DFT results

Crystal & Space group & Case & Theory & Remark & Result & observed \\
\hline
KMgPO$_{4}$ (potassium magnesium phosphate) & #14 & - & GGA-PBEsol & - & CBM effective mass 0.51 m₀ & - \\
wurtzite gallium(III) nitride & - & - & r²SCAN & - & mean atomic volume 11.4 Å3/atom & volume = 11.52 Å³/atom (diffraction) \\
Sm$_{2}$Mn$_{2}$O$_{7}$ & #227 & - & r²SCAN & - & mean atomic volume 11.5 Å3/atom & - \\
Rb$_{2}$NiSnF$_{6}$ & #225 & - & r2SCAN+U & - & separation of the two highest valence bands in the VBM spin channel 0.33 eV & - \\
Fe5RhIr2 & I4/mmm & 193Ir Mössbauer spectrum & r²SCAN & - & δ(Ir) relative to metallic Ir 0.33 mm/s & - \\
Ba$_{2}$AgO$_{2}$Cl & #166 & - & r2SCAN+rVV10 & - & m$_{h}$ (∥ ab) 5.1 m₀; c-axis hole mass m$_{h}$,c 19 m₀ & - \\
C$_{5}$H$_{3}$ClN$_{6}$Pd & #15 & - & r2SCAN+rVV10 & - & E$_{form}$ 0.06 eV per atom & - \\
LiMgH3 & R3c & - & r2SCAN+rVV10 & - & computed E$_{gap}$ 4.66 eV & - \\
MnCu$_{2}$Al Heusler alloy & #225 & - & HSE & - & magnetic moment per atom 1.05 μB per atom & saturation moment per atom = 0.9 μB \\
NH$_{4}$Ga(NH$_{3}$)F$_{4}$ & #12 & - & r2SCAN+rVV10 & - & ΔE$_{hull}$ 5 meV atom⁻¹; cohesion energy 3.73 eV per atom; crystallographic density D$_{x}$ 2.75 g cm⁻³ & - \\
YScNiZn & F-43m & - & r²SCAN & - & plasma frequency ω$_{p}$ 4.31 eV; root mean square (RMS) electron velocity on the Fermi surface 4.82 ×10⁵ m/s; electrical resistivity times electron MFP 13.2 ×10⁻¹⁶ Ω m² & - \\
Ag$_{7}$CoF$_{12}$ & #2 & - & r2SCAN+U & - & bulk modulus B 54 GPa & - \\
Sc2MoRh5B2 & P4/mbm & - & r²SCAN & - & scandium electric field gradient (V$_{zz}$) 1.47 ×10²¹ V/m²; EFG asymmetry (Sc) 0.42; unsigned quadrupole coupling constant (QCC) of Sc 7.84 MHz; highest Sc NQR frequency 1.65 MHz; molybdenum electric field gradient (V$_{zz}$) -2.21 ×10²¹ V/m²; EFG asymmetry (Mo) 0.00 & - \\
V$_{5}$WSi$_{2}$ & #115 & - & r²SCAN & - & reflectivity (450 nm) 58 %; reflectivity (550 nm) 59 %; reflectivity (633 nm) 58 %; reflectivity (650 nm) 58 % & - \\
Ca$_{2}$CuAg & #38 & - & r²SCAN & metallic, and in good metals electrons carry most of the heat & Pugh's ratio B/G 2.20; speed of longitudinal sound waves 3.91 km s⁻¹; transverse acoustic velocity 2.08 km s⁻¹; average sound velocity 2.33 km s⁻¹; Debye temp. 236 K; glass limit of κ$_{lat}$ 0.52 W/(m K) & - \\
BaIr$_{2}$F$_{12}$ & #2 & - & r2SCAN+rVV10 & - & effective density of states for holes at T = 300 K 2.2e+21 cm⁻³; separation of the two highest valence bands in the VBM spin channel 0.45 eV & - \\
bixbyite indium(III) oxide & - & oxygen vacancy diffusion, q=+2 & r²SCAN & not checked against measurements & energy barrier of the shortest elementary jump (2.81 Å) 0.88 eV & - \\
Sr$_{2}$HgAsP & #36 & - & r2SCAN+rVV10 & - & distance between the nearest mercury and phosphorus atoms 2.62 Å; distance between the nearest mercury and arsenic atoms 2.84 Å; distance between the nearest strontium and phosphorus atoms 2.99 Å & - \\
Ba2OSe & Pmn21 & - & r2SCAN+rVV10 & - & elastic constant C$_{44}$ 16.0 GPa; elastic constant C$_{55}$ 14.5 GPa; elastic constant C$_{66}$ 21.5 GPa & - \\
CrPdPt$_{4}$ & #47 & - & r²SCAN & - & highest spin moment in any atom-centred sphere 3.00 Bohr magnetons & - \\
C$_{8}$H$_{12}$Br$_{2}$O$_{4}$ & #14 & V$_{H}$ center, site 4e at 0.31 0.06 0.48, in equilibrium with the phases into which the crystal would decompose & r2SCAN+rVV10 with HSE06 band edges & - & energy of formation for net charge +1 with the electron chemical potential at the VBM 0.20 eV; energy of formation for net charge 0 with the electron chemical potential at the VBM 1.53 eV; energy of formation for net charge -1 with the electron chemical potential at the VBM 4.57 eV & - \\
Ca$_{2}$B$_{6}$O$_{11}$ (dicalcium hexaborate) & #14 & Si$_{B}$ center, site 4e at 0.01 0.25 0.99 & r2SCAN with HSE06 band edges & - & E(-/+) - E$_{VBM}$ 5.17 eV; E$_{CBM}$ - E(-/+) 2.35 eV & - \\
Ba$_{2}$AgGa$_{4}$Si$_{3}$ & #115 & - & r²SCAN & - & real part of the dielectric function at 633 nm -3.1; imaginary dielectric function ε$_{2}$(633 nm) 23 & - \\
Ga4SiO8 & C2/m & Al on Si's site & r2SCAN with HSE06 band edges & further charges may be stable & N$_{unpaired}$ (q = 0) 1; N$_{unpaired}$ (q = -1) 0.00 & - \\